[r²SCAN+rVV10] Cs2Be2O3 (R-3m): formation energy = -2.30 eV/atom
[SevenNet-l3i5 (machine-learned potential)] TaNb2C3 (I4/mmm): Voigt–Reuss–Hill shear modulus = 163.1 GPa, Young's modulus (Voigt–Reuss–Hill average) = 415.5 GPa, elastic tensor component C11 = 513.8 GPa, elastic tensor component C12 = 274.5 GPa, elastic tensor component C13 = 133.1 GPa, elastic tensor component C33 = 649.9 GPa
[r2SCAN] orthorhombic Ni2Ge: formation energy = -0.26 eV/atom; vs observed: formation enthalpy -111 kJ/mol
[PBE] TiIn2 (P4/mmm) (remark: doubtful: it includes the strain energy of another functional's geometry): formation energy = -0.05 eV/atom
[r2SCAN] aragonite-type PrBO3: crystal density = 5.51 g/cm³, energy relative to the most stable decomposition products = -94 meV/atom
[PBEsol] BaGe (Cmcm) (remark: without LO-TO splitting): maximum zone-center phonon frequency (no LO-TO splitting) = 190 cm⁻¹
[r²SCAN+rVV10] PbLu2Se4 (Pnma): total magnetic moment per atom = 0.00 μ_B/atom
[HSE06@PBE] NaN3 (R-3m), +1% strain applied along the [11-20] axis: calculated Eg^dir = 5.763 eV
[PBE] LiCaBi (F-43m): crystal density = 5.31 g/cm³, atomisation energy per atom = 2.68 eV/atom
[r²SCAN+rVV10] TlNiCl3 (P6_3/mmc): B0 = 30 GPa
[r2SCAN] PuNi (Cmcm): crystal density = 12.82 g/cm³, atomisation energy per atom = 4.15 eV/atom; vs observed: density 12.9 g/cm³ (TlI type, X-ray)
[r2SCAN] Ca5AuBi3 (P6_3/mcm): crystal density = 6.29 g/cm³, atomisation energy per atom = 3.34 eV/atom, electronic density of states at the Fermi level N(EF) = 0.06 per eV per atom
[r²SCAN+rVV10] maslovite (BiPtTe): hyperbolic window width ΔE = 0.00 eV, CIELAB chroma = 4, perceptual lightness L* = 78, color coordinate a* = 2, CIE 1976 colour parameter b* = -3, smallest principal plasma frequency ħω_p = 3.89 eV
[a switching path (energies and Berry phases in r²SCAN)] ordered Mg0.125Cd0.875O (P3m1): ideal polarisation reversal field = 9.6 MV/cm
[LDA] CaF2-type CoSi2 (111) surface, 15.3-Å-thick slab: WF = 5.26 eV; vs observed: CoSi2 (Fm-3m): work function 4.4 eV
[PBE+D3(BJ)] InTe (P6_3/mmc), ultrathin sheet, 1-layer slab: cleaving energy = 0.30 J/m²
[r2SCAN] C (Fd-3m), under 5 GPa: cell volume per atom = 5.6 A^3/atom; vs observed: C (Fd-3m) at ambient pressure: volume 5.67 Å³/atom (313 K, diffraction)
[PBE] CoGa (Pm-3m), in the RuGa lattice: density of states N(E) averaged over approximately EF ± 0.2 eV = 0.676 states/eV per atom, Fermi velocity averaged over the Fermi surface = 3.004 10⁵ m/s, spin polarisation near the Fermi level = 42.83 %, largest atomic spin magnetic moment = 0.294 μB
[PBEsol] Ba3ZrHf2O9 (P4/mmm), biaxially strained by -0.5% in the (001) plane: ε(0) = 47.9
[HSEsol] Rb2ZrSe3 (C2/c): total magnetic moment per atom = 0.00 μ_B/atom
[r²SCAN+U] MnFe2Sb3O12 (I4_1md): total magnetic moment per atom = 0.22 μ_B/atom
[LDA] ThSb2 (P4/nmm): total magnetic moment per atom = 0.00 μ_B/atom
[HSE06] chalcopyrite ZnGeAs2 (I-42d): calculated bandgap = 0.98 eV; vs observed: band gap 1.15 eV
[PBEsol] wurtzite CdSe (P6_3mc), biaxially strained by -2% in the (0001) plane: lowest q = 0 optical phonon frequency ν_opt (minus sign if imaginary) = 30.79 cm⁻¹, average lattice thermal conductivity at 300 K = 6.195 W/mK, lattice contribution to the thermal conductivity normal to the c axis at 300 K = 5.513 W/mK, phonon thermal conductivity along the c-axis at 300 K = 7.559 W/mK, average lattice thermal conductivity of the isotopically pure crystal at 300 K = 6.359 W/mK; vs observed: CdSe (hexagonal, P63mc): thermal conductivity 6.9 W/(m K) (single crystal, along c, undoped); unstrained CdSe (P63mc): thermal conductivity 0.063 W/(cm K) (300 K); unstrained CdSe (hexagonal, point group 6mm, P63mc): thermal conductivity 6.2 W/(m K) (single crystal, in the basal plane, 293 K)
[r²SCAN+rVV10] Zr5Sb3 (P6_3/mcm): total magnetic moment per atom = 0.16 μ_B/atom
[r²SCAN+rVV10] CsPbF3 (R3m): cell volume per atom = 21.8 A^3/atom; vs observed: CsPbF3 (Pm-3m): volume 21.77 Å³/atom (diffraction)
[optB86b-vdW] Bi2Sn2Te5 (P-3m1): crystal density = 7.05 g/cm³, energy relative to the most stable decomposition products = 37 meV/atom, electronic density of states at the Fermi level N(EF) = 0.06 per eV per atom
[PBEsol+DMFT at 600 K with a fixed double counting, paramagnetic] LuCo2Sn (Fm-3m), double counting: fixed, kelvin: 600: calculated paramagnetic-phase band gap from dynamical mean-field theory = 0.0 eV, DMFT mass renormalization = 2.2, linear specific-heat coefficient γ (DMFT, per f.u.) = 45.0 mJ/(mol K²), largest long-lived local moment of the paramagnet along a single axis from dynamical mean-field theory = 0.6 μB, largest unscreened (instantaneous) local moment along one axis within DMFT = 1.46 μB
[r2SCAN] InAlO3 (R3m) (remark: without LO-TO splitting): maximum zone-center phonon frequency (no LO-TO splitting) = 668 cm⁻¹
[DD-r²SCANH with spin-orbit coupling] BaTiF6 (R-3m): Eg^dir − Eg (DD-r2SCANH) = 0.13 eV
[r²SCAN+rVV10] GaSbO4 (I4_1md): calculated Kane energy EP of the lowest direct interband transition = 0.00 eV
[DD-r²SCANH with spin-orbit coupling] beta-K2Te2: calculated bandgap = 1.82 eV